At the PBEsol, quasi-harmonic to first order, at constant pressure level, Ni₆Mg₄SiP (R-3m) shows a heat capacity at constant pressure at 300 K by PBEsol of 278 J/(mol K).
At the r2SCAN, quasi-harmonic to first order, at constant pressure level, ScTi2B6 (P6/mmm) shows a heat capacity at constant pressure at 300 K by r2SCAN of 137.7 J/(mol K).
At the PBEsol+DMFT at 600 K with a fixed double counting, paramagnetic level, orthorhombic CoSe₂ (Pnnm) (double counting: fixed, kelvin: 600) shows a paramagnet's gap by DMFT of 0.0 eV, a mass enhancement by DMFT of 2.3, an electronic heat capacity coefficient γ by DMFT, per formula unit of 15.4 mJ/(mol K²), a paramagnet's largest lasting local moment along one axis by DMFT of 0.7 μB and a largest instantaneous local moment along one axis by DMFT of 1.50 μB. Experimentally, CoSe2 (Pa-3) has a band gap of 0 eV (a metal, no gap). Experimentally, CoSe2 (phase not stated) has a Sommerfeld coefficient of 18 mJ/(mol K²) (single crystal).
According to a learned potential, harmonic, at constant volume, on a structure that the potential relaxed and DFT didn't, NaLiN2O6 (R-3) (element: Li) has a harmonic heat capacity at 298 K by a learned potential of 160 J/(mol K).
According to PET-OMAD-S (machine-learned potential), KI (Fm-3m) (at 2 GPa) has a mean linear thermal expansion coefficient at 300 K of 31.38 10⁻⁶/K, a mean Grüneisen parameter at 300 K of 1.876, a heat capacity at constant pressure at 300 K of 51.54 J/(mol K) and an entropy at 298.15 K of 98.98 J/(mol K). As measured, KI (Fm-3m) at ambient pressure has a linear thermal expansion coefficient of 42.6 10⁻⁶/K (313 K), a heat capacity of 52.8 J/(mol K) (300 K) and a standard entropy of 106.32 J/(mol K) (298.15 K). As measured, KI (NaCl structure, Fm-3m) at ambient pressure has a Grüneisen parameter of 1.47 (high-temperature limit).
At the self-consistent phonons (a learned potential corrected by PBEsol, on DFT's structure as the potential relaxed it when warm) level, SmSF (P4/nmm) shows a temperature from which it is stable by SCPH in a potential corrected to PBEsol of 0.0 K, a static frequency of the softest mode that doubles the cell at 300 K by SCPH in a potential corrected to PBEsol of 59 cm⁻¹, a static frequency of the lowest optical mode at Γ at 300 K by SCPH in a potential corrected to PBEsol of 87 cm⁻¹, a lowest static frequency in the superlattice at 300 K by SCPH in a potential corrected to PBEsol of 59 cm⁻¹, a vibrational entropy at 300 K by SCPH in a potential corrected to PBEsol of 83.1 J/(mol K) and a vibrational free energy at 300 K by SCPH in a potential corrected to PBEsol of -1.3 meV per atom.
According to PET-MAD corrected by r2SCAN, by thermodynamic integration, Al₄Mo (C2) has a melting point of 1626 K, a heat of fusion by a potential corrected by DFT of 115.0 kJ/mol and a change of volume on melting by a potential corrected by DFT of 9.3 %. Measurements on Al4Mo (Cm) find a melting point of 1130 °C, or 1403 K (incongruent).
According to PET-MAD, harmonic (on a structure that the potential relaxed and DFT didn't), ThRbCsBr₆ (I-4) has a ratio of the lowest phonon gap's upper edge to its lower (1 if there is no gap) by a learned potential of 1.8, a zero-point energy by a learned potential of 14.2 meV per atom, a vibrational entropy at 298 K by a learned potential of 503.1 J/(mol K) and a harmonic heat capacity at 298 K by a learned potential of 220.5 J/(mol K).
At the PET-OMAD-S (machine-learned potential) level, HfY₂B₆ (R-3m) shows a mean linear thermal expansion coefficient at 300 K of 6.986 10⁻⁶/K, a mean Grüneisen parameter at 300 K of 1.451, a heat capacity at constant pressure at 300 K of 157.32 J/(mol K) and an entropy at 298.15 K of 133.11 J/(mol K).
At the PET-OMAD-S (machine-learned potential) level, rock-salt CaSe (Fm-3m) (at 4 GPa) shows a mean linear thermal expansion coefficient at 300 K of 11.35 10⁻⁶/K, a mean Grüneisen parameter at 300 K of 1.381, a heat capacity at constant pressure at 300 K of 47.74 J/(mol K) and an entropy at 298.15 K of 65.88 J/(mol K). As measured, CaSe (B1, Fm-3m) at ambient pressure has a heat capacity of 48.1 J/(mol K) (298.15 K). As measured, CaSe (Fm-3m) at ambient pressure has a standard entropy of 67 J/(mol K) (single crystal, 298 K).
According to r2SCAN, harmonic, Pd₃Rb₂S₄ (Fmmm) (element: Rb) has a ratio of the lowest phonon gap's upper edge to its lower (1 if there is no gap) by r2SCAN of 1.21, a zero-point energy by r2SCAN of 32.3 meV per atom, a vibrational entropy at 298 K by r2SCAN of 326.7 J/(mol K), a mean frequency of Rb's vibrations by r2SCAN of 61 cm⁻¹, a mean force constant of Rb by r2SCAN of 20 N/m and a root-mean-square displacement of Rb along one axis at 0 K by r2SCAN of 0.0589 Å.
At the PET-OMAD, quasi-harmonic to first order, at constant pressure (on a structure that the potential relaxed and DFT didn't) level, Nb₂C (P-3m1) shows a heat capacity at constant pressure at 300 K by a learned potential of 59.7 J/(mol K). In the lab, Nb2C (phase not stated) shows a heat capacity of 14.48 cal/(mol K) (298 K).
According to PBEsol, rock-salt PbTe has a mean linear thermal expansion coefficient at 300 K of 18.55 10⁻⁶/K, a mean Grüneisen parameter at 300 K of 2.065, a heat capacity at constant pressure at 300 K of 51.08 J/(mol K) and an entropy at 298.15 K of 109.14 J/(mol K). In experiments on it, the linear thermal expansion coefficient is 19.8 10⁻⁶/K (cubic, 300 K), the Grüneisen parameter is 2 (approximate value), the heat capacity is 50.5 J/(mol K) (298 K) and the standard entropy is 110 J/(mol K) (altaite, 298.15 K).
At the PBEsol level, wurtzite MgS (P6₃mc) shows a lowest optical phonon at the zone centre (negative if imaginary) of 85.11 cm⁻¹, a mean Grüneisen parameter at 300 K of 0.449, a heat capacity at constant pressure at 300 K of 43.98 J/(mol K) and an entropy at 298.15 K of 52.30 J/(mol K). Experimentally, MgS (Fm-3m) has a heat capacity of 45.6 J/(mol K) (298.15 K, evaluated compilation) and a standard entropy of 50.33 J/(mol K) (298.15 K).
According to PET-OMAD-S (machine-learned potential), matlockite-type SrFBr (P4/nmm) has a lowest optical phonon at the zone centre (negative if imaginary) of 88.56 cm⁻¹, a mean linear thermal expansion coefficient at 300 K of 24.36 10⁻⁶/K, a mean Grüneisen parameter at 300 K of 1.639, a heat capacity at constant pressure at 300 K of 73.44 J/(mol K) and an entropy at 298.15 K of 109.71 J/(mol K).
According to PET-OMAD-S (machine-learned potential), NbTi₂CN₂ (I4mm) has a lowest optical phonon at the zone centre (negative if imaginary) of 178.2 cm⁻¹, a mean linear thermal expansion coefficient at 300 K of 5.997 10⁻⁶/K, a mean Grüneisen parameter at 300 K of 1.575, a heat capacity at constant pressure at 300 K of 110.82 J/(mol K) and an entropy at 298.15 K of 97.44 J/(mol K).
According to r2SCAN+rVV10, harmonic, at constant volume, Nb₂O₅ (C2/m) has a harmonic heat capacity at 298 K by r2SCAN of 129.5 J/(mol K). In experiments on Nb2O5 (high-temperature form, P2/m), the heat capacity is 31.57 cal/(mol K) (298 K).
At the PBEsol level, Sc₃LaAs₄ (Pm-3m) shows a mean linear thermal expansion coefficient at 300 K of 11.64 10⁻⁶/K, a mean Grüneisen parameter at 300 K of 1.613, a heat capacity at constant pressure at 300 K of 192.16 J/(mol K) and an entropy at 298.15 K of 266.48 J/(mol K).
According to PBEsol, xenotime-type LuAsO₄ has a lowest optical phonon at the zone centre (negative if imaginary) of 85.59 cm⁻¹, a mean linear thermal expansion coefficient at 300 K of 3.832 10⁻⁶/K, a mean Grüneisen parameter at 300 K of 0.670, a heat capacity at constant pressure at 300 K of 111.96 J/(mol K) and an entropy at 298.15 K of 120.66 J/(mol K).
According to PET-OMAD-S (machine-learned potential), K₂BrCl (P4/mmm) has a mean linear thermal expansion coefficient at 300 K of 42.16 10⁻⁶/K, a mean Grüneisen parameter at 300 K of 1.660, a heat capacity at constant pressure at 300 K of 103.96 J/(mol K) and an entropy at 298.15 K of 183.72 J/(mol K).
According to PBEsol, stishovite (SiO₂) (P4₂/mnm) has a mean linear thermal expansion coefficient at 300 K of 4.181 10⁻⁶/K, a mean Grüneisen parameter at 300 K of 1.218, a heat capacity at constant pressure at 300 K of 42.36 J/(mol K) and an entropy at 298.15 K of 24.756 J/(mol K). Measurements on SiO2 (P42/mnm) find a linear thermal expansion coefficient of 8 10⁻⁶/K (stishovite, along a, 291 to 773 K), a Grüneisen parameter of 1.68 (polycrystal, 298 K, thermal Gruneisen parameter from measured heat capacity), a heat capacity of 42.3 J/(mol K) (stishovite) and a standard entropy of 6.13 cal/(mol K) (stishovite, 298 K).
At the a learned potential, harmonic, on a structure that the potential relaxed and DFT didn't level, Pb₃GeS₄ (P2₁3) shows a ratio of the lowest phonon gap's upper edge to its lower (1 if there is no gap) by a learned potential of 1.16, a zero-point energy by a learned potential of 26.9 meV per atom and a vibrational entropy at 298 K by a learned potential of 324.0 J/(mol K).
According to PBEsol, quasi-harmonic to first order, at constant pressure, with the electrons' part, if any, Fe4ZnB4 (P-4m2) has a heat capacity at constant pressure at 300 K by PBEsol of 171.9 J/(mol K).
At the PET-OMAD-S (machine-learned potential) level, CdCa (R-3m) shows a mean linear thermal expansion coefficient at 300 K of 20.06 10⁻⁶/K, a mean Grüneisen parameter at 300 K of 1.444, a heat capacity at constant pressure at 300 K of 49.80 J/(mol K) and an entropy at 298.15 K of 88.90 J/(mol K).